Calculated properties

Task: estimate the r²SCAN+U result for ReNiBaO6 in C2.
Answer: mean-field estimate of the ordering temperature 11 K and TCW 11 K

Q: What does r²SCAN+U give for V2NiO6 in Amm2?
A: The mean-field estimate of the ordering temperature is 7.1 K and the TCW is -5.7 K.
In experiments on V2NiO6 (P-1), the Curie-Weiss temperature is 6.8 K (for Ni, from a Curie–Weiss fit, on a polycrystal).

Q: What does r2SCAN give for OsBa2RbO5 in Immm?
A: The mean-field estimate of the ordering temperature is 600 K, the TCW is -545 K, the total magnon bandwidth W_mag is 123 meV and the highest magnon speed is 73 km/s.

Task: estimate the r2SCAN result for W2TiAlO8 in P-1.
Answer: mean-field estimate of the ordering temperature 726 K, TCW -729 K, total magnon bandwidth W_mag 253 meV, highest magnon speed 63 km/s and lowest spin-wave speed c_min 13 km/s

Q: What does r²SCAN+rVV10 give for AgB2F8 in C2/m?
A: The mean-field estimate of the ordering temperature is 10 K, the TCW is -9.1 K, the total magnon bandwidth W_mag is 5.7 meV, the highest magnon speed is 3.9 km/s and the lowest spin-wave speed c_min is 0.24 km/s.

Task: estimate the r2SCAN result for Hf2CrK2S6 in C2/m.
Answer: mean-field estimate of the ordering temperature 21 K and TCW -9.3 K

Q: What does r2SCAN give for TcLa3O7 in Cmcm?
A: The mean-field estimate of the ordering temperature is 181 K, the total magnon bandwidth W_mag is 55 meV and the lowest spin-wave speed c_min is 4.1 km/s.

Q: What does r2SCAN give for CrAgS2 in P63/mmc?
A: The mean-field estimate of the ordering temperature is 121 K, the TCW is 92 K, the total magnon bandwidth W_mag is 36 meV and the highest magnon speed is 2.8 km/s.
When CrAgS2 (R3m) is measured, the Curie-Weiss temperature is -55 K.